Simulation summary

1. Li3AsSe4 (P-43m, No. 215): HSEsol calculated smallest valence-to-conduction band gap at the same k-point 1.086 eV
2. Mo5Se9Te (Cm): rev-vdW-DF2 calculated smallest valence-to-conduction band gap at the same k-point 1.300 eV [experiment: MoSe1.8Te0.2 (alloy, P63/mmc): optical gap 1.49 eV (1 layer, photoluminescence peak)]
3. HgPb4S5 (R-3m, No. 166): TASK calculated smallest valence-to-conduction band gap at the same k-point 1.490 eV
4. Cd2HgS2Te (Imm2), (010) surface, 12.9 Å film: TPSS calculated smallest valence-to-conduction band gap at the same k-point 0.738 eV
5. ordered In0.25Al0.75Sb (Pmm2, No. 25), -1.6% [100] uniaxial strain: PBE0 calculated smallest valence-to-conduction band gap at the same k-point 2.257 eV
6. K2CuAuC4 (P4/mmm): HSE06 calculated smallest valence-to-conduction band gap at the same k-point 2.952 eV
7. KC2N2I (C2/m), +2% uniaxial strain along [010]: PBEsol+D3 calculated smallest valence-to-conduction band gap at the same k-point 4.643 eV
8. La3BiO3 (C2/m, No. 12): HISS calculated smallest valence-to-conduction band gap at the same k-point 1.440 eV
9. Hg4ZnS4Te (Imm2, No. 44): HSE06 calculated smallest valence-to-conduction band gap at the same k-point 0.188 eV
10. In2GaP2As (I-4m2), +1.5% biaxial strain in the (001) plane: r2SCAN50 calculated smallest valence-to-conduction band gap at the same k-point 3.251 eV
11. Ca2V2O7 (P-1): LDA calculated smallest valence-to-conduction band gap at the same k-point 2.853 eV [experiment: band gap 2.67 eV (powder, UV-visible absorption edge)]
12. Bi2Se5 (Fdd2): r2SCAN50 calculated smallest valence-to-conduction band gap at the same k-point 2.928 eV